Calculated properties

Calculations on AsNa2PZn2 (P4mm) with r2SCAN meta-GGA yield a mass per unit volume of 4.04 g/cm³, an energy above the lowest-energy combination of other phases of 14 meV atom⁻¹ and a cohesive energy per atom of 2.43 eV atom⁻¹. Calculations on scheelite-type CaF4Zn with DFT-LDA (remark: doubtful: it includes the strain energy of another functional's geometry) yield a ΔHf of -3.35 eV atom⁻¹. Calculations on BaP3Pd3Th2 (P-6m2) with r2SCAN meta-GGA yield a mass per unit volume of 8.61 g/cm³, a cohesive energy per atom of 5.33 eV atom⁻¹ and a density of states at the Fermi level of 0.70 per eV per atom. Calculations on CO2Ti6 (P-31m) with anisotropic Eliashberg theory in PBEsol yield a superconducting transition temperature from anisotropic Eliashberg theory of 10.4 K. With r2SCAN meta-GGA, we obtain for Os3SiTa2 (P63/mmc) a calculated band gap Eg of 0.00 eV. With PET-OMAD-S (machine-learned potential), we obtain for BaBi2Mg2 (C2/m) a K0 of 32 GPa. With GGA-PBE, we obtain for Cs2Zn3N2S (P6/mmm) a calculated minimum vertical band gap of 0.213 eV. Calculations on BeCl6Mg2(11-21) (P-31m) with r2SCAN+rVV10 yield a γ_surf of 0.18 J m⁻². Calculations on BeCaO2 (I-42d) with r2SCAN meta-GGA yield a calculated direct band gap of 5.51 eV. Calculations on Ca2Cl4GeI (P-3m1) with r2SCAN+rVV10 yield a mass per unit volume of 2.99 g/cm³, an energy above the lowest-energy combination of other phases of 47 meV atom⁻¹ and a cohesive energy per atom of 4.02 eV atom⁻¹. With r2SCAN meta-GGA, we obtain for AsBaHMg (P3m1) an electronic part of the relative permittivity (εel) of 7.18, a lowest optical phonon frequency at Γ of 96 cm-1, a highest Γ-point phonon frequency including LO–TO splitting of 1074 cm-1 and an average frequency ω_avg of the polar lattice vibrations of 121 cm-1. With r2SCAN+U, we obtain for ClFe3O6Pb2 (P-1) a V/N of 16.7 Å^3/atom. With r2SCAN meta-GGA, we obtain for Au2LuPd (P4/mmm) a mass per unit volume of 15.31 g/cm³, an energy above the lowest-energy combination of other phases of 114 meV atom⁻¹, a cohesive energy per atom of 4.53 eV atom⁻¹ and a density of states at the Fermi level of 0.49 per eV per atom. Calculations on NaZn2InSe4 (I-42m) with r2SCAN meta-GGA yield a net magnetic moment μ of 0.00 Bohr magnetons per atom. With WC, we obtain for beta-F2Pb a V/N of 17.2 Å^3/atom. Experiment gives it a volume of 17.38 Å³/atom (diffraction). Calculations on Sm4N2S3 (C2/m) with r2SCAN+rVV10 yield a mass per unit volume of 5.94 g/cm³ and an energy above the lowest-energy combination of other phases of -12 meV atom⁻¹. Calculations on HMgPb2 (P4/nmm) with r2SCAN meta-GGA yield a net magnetic moment μ of 0.00 Bohr magnetons per atom. With r2SCAN meta-GGA, we obtain for potassium chromate (K2CrO4) (P-3m1) a calculated band gap Eg of 3.40 eV. Calculations on B4As3Sb (Cm) (-3% biaxial strain in the (001) plane) with GLLB-SC yield a calculated band gap Eg of 0.73 eV. With HSE06, with the vacuum from r2SCAN, we obtain for the (11-20) surface of CaCd2As2 (P-3m1) a surface HSE06 ionization potential of 4.37 eV and a depth of the HSE06 conduction band minimum below the vacuum level of 3.30 eV. Calculations on AlN2Sc (P3m1) with GW (G0W0@PBE) yield a calculated band gap Eg of 4.50 eV. With r2SCAN+rVV10, we obtain for Tl2Cu2TiTe4 (C2/m) a mass per unit volume of 7.68 g/cm³, a cohesive energy per atom of 3.52 eV atom⁻¹ and a density of states at the Fermi level of 0.075 per eV per atom. Calculations on LuNbO8ScTa (P2) ((010) biaxial strain, ε = +3%) with GGA-PBE yield a directionally averaged hole effective mass (harmonic mean) of 2.076 m₀, an energy difference ΔE with respect to the unstrained lattice of 20.63 meV atom⁻¹ and a mean in-plane stress σ∥ (positive = tensile) of 8.836 GPa. Calculations on BeCH4Br2 (Pbcm) with r2SCAN+D3 yield a mass per unit volume of 2.46 g/cm³ and an energy above the lowest-energy combination of other phases of 1 meV atom⁻¹. With r2SCAN meta-GGA, we obtain for body-centered cubic vanadium (uniaxial strain ε = +0.5% along [001]) an electronic DOS in a window of about ±0.2 eV centered on the Fermi energy of 1.664 states/eV per atom, a mean Fermi speed of 4.131 10⁵ m/s, a Drude plasma energy ħω_p averaged over directions of 8.195 eV, a basal-plane Drude plasma energy ħω_p of 8.213 eV, a c-axis Drude plasma frequency of 8.159 eV and a mean ρ0 × λ over crystal directions of 3.527 10⁻¹⁶ Ω m². Experiment gives unstrained V (Im-3m) a plasma energy of 5.2 eV, a plasma energy of 5.16 eV (Drude fit by eye to infrared optical constants) and a plasma energy of 4.9 eV (295 K, Drude fit). With PET-MAD, in a cluster expansion on structures that the potential relaxed and DFT didn't, we obtain for Ca3La2Se4Zn5 (R-3m) (pair: Ca La) (remark: or higher) a complete disordering temperature (MLIP-based cluster expansion) of 4000 K. Calculations on D022 hafnium trialuminide (I4/mmm) with r2SCAN meta-GGA yield an electronic DOS in a window of about ±0.2 eV centered on the Fermi energy of 0.296 states/eV per atom, a mean Fermi speed of 6.958 10⁵ m/s, a Drude plasma energy ħω_p averaged over directions of 5.022 eV, a basal-plane Drude plasma energy ħω_p of 5.145 eV, a c-axis Drude plasma frequency of 4.767 eV and a mean ρ0 × λ over crystal directions of 15.15 10⁻¹⁶ Ω m². Calculations on Al2CrS4 (P42/mcm) with r2SCAN+rVV10 yield a calculated band gap Eg of 1.53 eV. Calculations on RhRuTaTi (P4mm) with GGA-PBEsol yield an elastic-constant Debye temperature TD of 365.9 K. Calculations on AgF3H (Pnma) (double counting: following, kelvin: 600) with PBEsol+DMFT at 600 K, paramagnetic yield an Eg (DMFT, paramagnetic) of 4.0 eV, a largest long-time local moment (z component, paramagnetic DMFT) of 0.9 μB and a highest DMFT-calculated instantaneous local moment along the quantization axis of 0.95 μB. With r2SCAN+D3(BJ), we obtain for a 2D slab of cadmium chloride (CdCl2) (P-4m2) (3 ML) (remark: doubtful: the cell may not be fully relaxed) a cleavage energy Ecl of 0.21 J m⁻². With GGA-PBEsol, we obtain for BaO2Sr (P4/mmm) a V/N of 18.9 Å^3/atom.